Calculated properties

We ran PET-OMAD-S (machine-learned potential) on Mg3CdAs8 (C222) and found that its isotropically averaged linear thermal expansion coefficient (TEC) at 300 K is 8.236 ppm/K, its Grüneisen coefficient at a temperature of 300 K is 0.561, its heat capacity at 300 K under constant pressure is 282.7 J/(mol K) and its standard entropy at 298.15 K is 436.0 J/(mol K).
We ran PBEsol on fluorite-type PtSn2 (Fm-3m) and found that its isotropically averaged linear thermal expansion coefficient (TEC) at 300 K is 11.32 ppm/K, its Grüneisen coefficient at a temperature of 300 K is 2.045, its heat capacity at 300 K under constant pressure is 75.12 J/(mol K) and its standard entropy at 298.15 K is 129.24 J/(mol K).
When L12 ScAl3 (Pm-3m, #221) is calculated with PET-OMAD-S (machine-learned potential), the isotropically averaged linear thermal expansion coefficient (TEC) at 300 K is 14.85 ppm/K, the Grüneisen coefficient at a temperature of 300 K is 1.679, the heat capacity at 300 K under constant pressure is 91.28 J/(mol K) and the standard entropy at 298.15 K is 95.68 J/(mol K). Experimentally, ScAl3 (Pm-3m) has a linear thermal expansion coefficient of 16 10⁻⁶/K (polycrystal, 298 to 1173 K, push-rod dilatometry).
When Os3RuSe8 (R-3) is calculated with PET-OMAD-S (machine-learned potential), the isotropically averaged linear thermal expansion coefficient (TEC) at 300 K is 7.803 ppm/K, the Grüneisen coefficient at a temperature of 300 K is 1.655, the heat capacity at 300 K under constant pressure is 280.3 J/(mol K) and the standard entropy at 298.15 K is 345.8 J/(mol K).
We ran r2SCAN on AgBS2 (I-42d, #122) and found that its isotropically averaged linear thermal expansion coefficient (TEC) at 300 K is 6.982 ppm/K, its Grüneisen coefficient at a temperature of 300 K is 0.986, its heat capacity at 300 K under constant pressure is 81.24 J/(mol K) and its standard entropy at 298.15 K is 103.28 J/(mol K).
We ran PBEsol on NaCl-type YSb and found that its isotropically averaged linear thermal expansion coefficient (TEC) at 300 K is 10.63 ppm/K, its Grüneisen coefficient at a temperature of 300 K is 1.497, its heat capacity at 300 K under constant pressure is 49.16 J/(mol K) and its standard entropy at 298.15 K is 77.66 J/(mol K).
We ran PBEsol on scandium nickel platinum antimonide (Sc2NiPtSb2) (P-4m2, #115) and found that its isotropically averaged linear thermal expansion coefficient (TEC) at 300 K is 9.222 ppm/K, its Grüneisen coefficient at a temperature of 300 K is 1.674, its heat capacity at 300 K under constant pressure is 142.56 J/(mol K) and its standard entropy at 298.15 K is 194.16 J/(mol K).
When lanthanum palladium arsenide (LaPd2As2) (Fmmm, #69) is calculated with PBEsol, the isotropically averaged linear thermal expansion coefficient (TEC) at 300 K is 15.72 ppm/K, the Grüneisen coefficient at a temperature of 300 K is 2.644, the heat capacity at 300 K under constant pressure is 126.05 J/(mol K) and the standard entropy at 298.15 K is 209.70 J/(mol K).
We ran PBEsol on rock-salt PbSe (Fm-3m, #225) and found that its isotropically averaged linear thermal expansion coefficient (TEC) at 300 K is 19.71 ppm/K, its Grüneisen coefficient at a temperature of 300 K is 2.213, its heat capacity at 300 K under constant pressure is 51.08 J/(mol K) and its standard entropy at 298.15 K is 101.58 J/(mol K). Experimentally, it has a linear thermal expansion coefficient of 19.4 10⁻⁶/K (295 K), a Grüneisen parameter of 1.65 (NaCl type), a heat capacity of 50.2 J/(mol K) and a standard entropy of 24.48 cal/(mol K) (clausthalite, 298.15 K).
We ran PBEsol on SrTl (Pm-3m) and found that its isotropically averaged linear thermal expansion coefficient (TEC) at 300 K is 20.93 ppm/K, its Grüneisen coefficient at a temperature of 300 K is 1.469, its heat capacity at 300 K under constant pressure is 51.56 J/(mol K) and its standard entropy at 298.15 K is 109.72 J/(mol K).
When rutile SnO2 (P42/mnm, #136) is calculated with r2SCAN, the isotropically averaged linear thermal expansion coefficient (TEC) at 300 K is 3.440 ppm/K, the Grüneisen coefficient at a temperature of 300 K is 0.836, the heat capacity at 300 K under constant pressure is 55.35 J/(mol K) and the standard entropy at 298.15 K is 51.90 J/(mol K). Experimentally, it has a linear thermal expansion coefficient of 3.76 10⁻⁶/K (293 to 973 K, mean), a Grüneisen parameter of 0.88, a heat capacity of 52.59 J/(mol K) (cassiterite, 298 K) and a standard entropy of 49.04 J/(mol K) (298.15 K).
We ran PBEsol on ordered Al0.5Ga0.5N (Cm, #8) and found that its isotropically averaged linear thermal expansion coefficient (TEC) at 300 K is 3.283 ppm/K, its Grüneisen coefficient at a temperature of 300 K is 0.766, its heat capacity at 300 K under constant pressure is 33.18 J/(mol K) and its standard entropy at 298.15 K is 26.96 J/(mol K).
When hcp Ir is calculated with PBEsol, the isotropically averaged linear thermal expansion coefficient (TEC) at 300 K is 6.335 ppm/K, the Grüneisen coefficient at a temperature of 300 K is 2.533, the heat capacity at 300 K under constant pressure is 25.14 J/(mol K) and the standard entropy at 298.15 K is 36.80 J/(mol K). Experiment gives Ir (Fm-3m) a linear thermal expansion coefficient of 6.8 10⁻⁶/K (293 K), a Grüneisen parameter of 1.97 and a standard entropy of 36 J/(mol K) (298 K). Experiment gives Ir (fcc, Fm-3m) a heat capacity of 24.9 J/(mol K) (273 K).
We ran r2SCAN on barium magnesium arsenide (BaMg2As2) (C2/m, #12) and found that its isotropically averaged linear thermal expansion coefficient (TEC) at 300 K is 12.27 ppm/K, its Grüneisen coefficient at a temperature of 300 K is 1.270, its heat capacity at 300 K under constant pressure is 118.90 J/(mol K) and its standard entropy at 298.15 K is 169.40 J/(mol K).
When BaTaO3 (Pm-3m) is calculated with r2SCAN, the isotropically averaged linear thermal expansion coefficient (TEC) at 300 K is 6.302 ppm/K, the Grüneisen coefficient at a temperature of 300 K is 1.498, the heat capacity at 300 K under constant pressure is 103.30 J/(mol K) and the standard entropy at 298.15 K is 114.10 J/(mol K).
When ordered Al0.5In0.5P (Cm, #8) is calculated with r2SCAN, the isotropically averaged linear thermal expansion coefficient (TEC) at 300 K is 3.617 ppm/K, the Grüneisen coefficient at a temperature of 300 K is 0.547, the heat capacity at 300 K under constant pressure is 43.24 J/(mol K) and the standard entropy at 298.15 K is 52.18 J/(mol K).
When B2 ScPt is calculated with PBEsol, the isotropically averaged linear thermal expansion coefficient (TEC) at 300 K is 14.20 ppm/K, the Grüneisen coefficient at a temperature of 300 K is 2.796, the heat capacity at 300 K under constant pressure is 50.26 J/(mol K) and the standard entropy at 298.15 K is 86.72 J/(mol K).
When Cu3NbS2Te2 (Cmm2, #35) is calculated with r2SCAN, the isotropically averaged linear thermal expansion coefficient (TEC) at 300 K is 13.52 ppm/K, the Grüneisen coefficient at a temperature of 300 K is 0.969, the heat capacity at 300 K under constant pressure is 187.92 J/(mol K) and the standard entropy at 298.15 K is 276.96 J/(mol K).
We ran PET-OMAD-S (machine-learned potential) on magnesium silver platinum antimonide (Mg4Ag3PtSb4) (P-43m, #215) and found that its isotropically averaged linear thermal expansion coefficient (TEC) at 300 K is 17.68 ppm/K, its Grüneisen coefficient at a temperature of 300 K is 1.990, its heat capacity at 300 K under constant pressure is 296.4 J/(mol K) and its standard entropy at 298.15 K is 469.3 J/(mol K).
We ran PBEsol on chalcopyrite CuBSe2 and found that its isotropically averaged linear thermal expansion coefficient (TEC) at 300 K is 7.903 ppm/K, its Grüneisen coefficient at a temperature of 300 K is 1.131, its heat capacity at 300 K under constant pressure is 85.44 J/(mol K) and its standard entropy at 298.15 K is 108.12 J/(mol K).
We ran LDA on Mn (Fm-3m) and found that its isotropically averaged linear thermal expansion coefficient (TEC) at 300 K is 8.691 ppm/K, its Grüneisen coefficient at a temperature of 300 K is 2.195, its heat capacity at 300 K under constant pressure is 24.47 J/(mol K) and its standard entropy at 298.15 K is 29.25 J/(mol K). Experimentally, Mn (I-43m) has a Grüneisen parameter of 2.42 (expansion), a heat capacity of 26.2 J/(mol K) (at STP) and a standard entropy of 32 J/(mol K) (298.15 K, evaluated compilation). Experimentally, Mn (α, I-43m) has a linear thermal expansion coefficient of 22 10⁻⁶/K.
When M'-type LuTaO4 is calculated with r2SCAN, the isotropically averaged linear thermal expansion coefficient (TEC) at 300 K is 9.700 ppm/K, the Grüneisen coefficient at a temperature of 300 K is 1.476, the heat capacity at 300 K under constant pressure is 114.78 J/(mol K) and the standard entropy at 298.15 K is 119.64 J/(mol K).
When calcium tin telluride (CaSn3Te4) (Pm-3m, #221) is calculated with PET-OMAD-S (machine-learned potential), the isotropically averaged linear thermal expansion coefficient (TEC) at 300 K is 20.52 ppm/K, the Grüneisen coefficient at a temperature of 300 K is 1.906, the heat capacity at 300 K under constant pressure is 202.88 J/(mol K) and the standard entropy at 298.15 K is 386.64 J/(mol K).
When HfGeSi2O8 (Immm, #71) is calculated with r2SCAN, the isotropically averaged linear thermal expansion coefficient (TEC) at 300 K is 4.392 ppm/K, the Grüneisen coefficient at a temperature of 300 K is 1.203, the heat capacity at 300 K under constant pressure is 198.8 J/(mol K) and the standard entropy at 298.15 K is 159.4 J/(mol K).
When Nb6RhAu (Pm-3) is calculated with PBEsol, the isotropically averaged linear thermal expansion coefficient (TEC) at 300 K is 6.564 ppm/K, the Grüneisen coefficient at a temperature of 300 K is 1.739, the heat capacity at 300 K under constant pressure is 197.52 J/(mol K) and the standard entropy at 298.15 K is 280.96 J/(mol K).
When the Zr-Al compound ZrAl3 (R-3m, #166) is calculated with PET-OMAD-S (machine-learned potential), the isotropically averaged linear thermal expansion coefficient (TEC) at 300 K is 14.44 ppm/K, the Grüneisen coefficient at a temperature of 300 K is 1.866, the heat capacity at 300 K under constant pressure is 92.24 J/(mol K) and the standard entropy at 298.15 K is 103.60 J/(mol K). As measured, ZrAl3 (tetragonal, I4/mmm) has a linear thermal expansion coefficient of 12.1 10⁻⁶/K.
When MgGeAs2 (I-42d) is calculated with PBEsol, the isotropically averaged linear thermal expansion coefficient (TEC) at 300 K is 3.653 ppm/K, the Grüneisen coefficient at a temperature of 300 K is 0.400, the heat capacity at 300 K under constant pressure is 92.40 J/(mol K) and the standard entropy at 298.15 K is 133.36 J/(mol K).
We ran PET-OMAD-S (machine-learned potential) on Pt (Fm-3m, #225) and found that its isotropically averaged linear thermal expansion coefficient (TEC) at 300 K is 9.466 ppm/K, its Grüneisen coefficient at a temperature of 300 K is 2.796, its heat capacity at 300 K under constant pressure is 24.75 J/(mol K) and its standard entropy at 298.15 K is 40.45 J/(mol K). Experiment gives Pt (Fm-3m) a linear thermal expansion coefficient of 9 10⁻⁶/K (fcc, 293 K), a Grüneisen parameter of 2.54 (fcc, 298 K, from expansion, compressibility and heat capacity), a heat capacity of 25.86 J/(mol K) (fcc, 298 K) and a standard entropy of 41.63 J/(mol K) (fcc, 298 K).
When stannite Cu2HgSiTe4 is calculated with PBEsol, the isotropically averaged linear thermal expansion coefficient (TEC) at 300 K is 7.843 ppm/K, the Grüneisen coefficient at a temperature of 300 K is 0.924, the heat capacity at 300 K under constant pressure is 191.36 J/(mol K) and the standard entropy at 298.15 K is 333.52 J/(mol K).
We ran PET-OMAD-S (machine-learned potential) on GaB3N4 (P-43m) and found that its isotropically averaged linear thermal expansion coefficient (TEC) at 300 K is 2.763 ppm/K, its Grüneisen coefficient at a temperature of 300 K is 0.930, its heat capacity at 300 K under constant pressure is 94.40 J/(mol K) and its standard entropy at 298.15 K is 55.016 J/(mol K).
We ran r2SCAN on ordered Ga0.5Al0.5Sb (R3m, #160) (remark: doubtful: differences from other cells or methods may come from unequal k-meshes, smearings or other settings) and found that its isotropically averaged linear thermal expansion coefficient (TEC) at 300 K is 5.993 ppm/K, its linear thermal expansivity normal to the c-axis at 300 K is 5.876 ppm/K, its linear thermal expansivity along c at 300 K is 6.229 ppm/K, its Grüneisen coefficient at a temperature of 300 K is 0.744 and its standard entropy at 298.15 K is 69.44 J/(mol K).
When antiperovskite Sc3CSn is calculated with PBEsol, the isotropically averaged linear thermal expansion coefficient (TEC) at 300 K is 8.183 ppm/K, the Grüneisen coefficient at a temperature of 300 K is 1.335, the heat capacity at 300 K under constant pressure is 110.25 J/(mol K) and the standard entropy at 298.15 K is 128.50 J/(mol K).